Ruddlesden–Popper Cs₃Pb₂Br₇ by r²SCAN+rVV10 -> density 4.50 g/cm3, signed distance to the hull of all other phases (positive above) 31 meV per atom, cohesive energy (E_coh) 3.13 eV atom⁻¹
RbCuFeF₇ (P2₁) by r²SCAN+U -> enthalpy of formation -2.4 eV atom⁻¹
ScGa₂AlO₆ (R3) by HSE06 hybrid DFT -> calculated band gap 6.0 eV
CdSnO3 (C2/m), -2.4% biaxial strain in the (001) plane by DFT (PBEsol) -> atomic volume 14 A^3/atom
ZnO by DFT (PBEsol) -> isotropic shear modulus μ (Hill approximation) 39.45 GPa, isotropic Young's modulus in the Voigt–Reuss–Hill (VRH) scheme 108.6 GPa, single-crystal elastic constant C11 203.1 GPa, single-crystal elastic constant C12 126.7 GPa, single-crystal elastic constant C13 111.9 GPa; vs experiment: shear modulus 45.5 GPa (298 K, isotropic average from single-crystal elastic constants), Young's modulus 124 GPa (wurtzite, Voigt average from measured single-crystal stiffnesses), C11 209.7 GPa (single crystal), C12 121.1 GPa (zincite, single crystal, 298 K), C13 105.1 GPa (zincite, single crystal, 298 K)
TaSbO₅ (Pm) by DFT (PBEsol) -> calculated lowest direct bandgap 1.652 eV
HfTaN₂ (P6̄m2) by DFT (PBEsol) -> frequency of the lowest Γ-point optical mode (negative values denote imaginary frequencies) 116.3 cm-1, ρab (phonon-limited, 300 K) 30.73 micro-ohm cm, ρc (phonon-limited, 300 K) 13.38 micro-ohm cm, λep 0.418, conduction-electron mean free path at 300 K 6.807 nm
LuThRh₆ (Fm3̄m), wavelength: 633, thickness: 10 by DFT (PBEsol) -> color coordinate b* 30, chroma √(a*² + b*²) 30, integrated solar absorptance A_sol of an optically flat surface 32 %, visible light transmittance of a film 10 nm thick 30 %, hyperbolic window width ΔE 0.00 eV, polarization-dependent reflectance difference (633 nm) 0 points
Li₆Al₂GeO₈ (P1̄) by r2SCAN meta-GGA -> enthalpy of formation -2.5 eV atom⁻¹
Rb2O (R-3m) by vdW-DF3-opt2 -> exfoliation energy per unit area 7.9 meV/Å²
Ge₂O₃(OH)Cl (P1) by r²SCAN+D4 -> density 2.96 g/cm3, signed distance to the hull of all other phases (positive above) 115 meV per atom
TlMgF₃ fluoroperovskite (100) surface by r2SCAN meta-GGA -> surface formation energy 0.4 J m-2
α-Ta, -0.75% biaxial strain in the (001) plane by PET-MAD-S 1.6 (machine-learned potential) -> atomic volume 18 A^3/atom; vs experiment: unstrained Ta (Im-3m): volume 18.01 Å³/atom (diffraction)
Ca₂TiGeO₆ (P2₁/m) by r2SCAN meta-GGA -> total magnetic moment per atom 0.0 μB/atom
YPtGe (Pnma) by r2SCAN meta-GGA -> enthalpy of formation -1.2 eV atom⁻¹
Na₂AuBi (Cmcm) by PET-OMAD -> thermal pressure coefficient at 300 K from a machine-learning potential 2.71 MPa/K
Al3NP2 (P3m1), +0.8% biaxial strain in the (11-20) plane by r2SCAN meta-GGA -> atomic volume 17 A^3/atom
AlBAs₂ (P4̄m2), +1% biaxial strain in the (001) plane by DFT (PBEsol) -> hole effective mass (harmonic mean over directions) 0.216 m0, isotropic shear modulus μ (Hill approximation) 61.30 GPa, isotropic Young's modulus in the Voigt–Reuss–Hill (VRH) scheme 150.1 GPa, single-crystal elastic constant C11 176.1 GPa, single-crystal elastic constant C12 25.12 GPa
TaNiP2 (P63/mmc) by r2SCAN meta-GGA -> calculated band gap 0.0 eV
NaCaBi (F4̄3m) by HSEsol -> enthalpy of formation -0.8 eV atom⁻¹
AcFe₂Si₂ (I4/mmm) by r2SCAN meta-GGA -> largest local moment 2.37 Bohr magnetons, magnetization 0.00 T, abs((N_↑ − N_↓)/(N_↑ + N_↓)) at EF 0.0 %
MoAl₂ (P6/mmm) by DFT (PBEsol) (remark: doubtful) -> average vF 4.009 10⁵ m/s
YGaAl2N4 (P3m1) by r2SCAN meta-GGA -> hole effective mass (harmonic mean over directions) 0.874 m0
YCoN₂ (P4/mmm) by r2SCAN meta-GGA -> density 6.34 g/cm3, cohesive energy (E_coh) 5.43 eV atom⁻¹, electronic DOS g(EF) 0.325 per eV per atom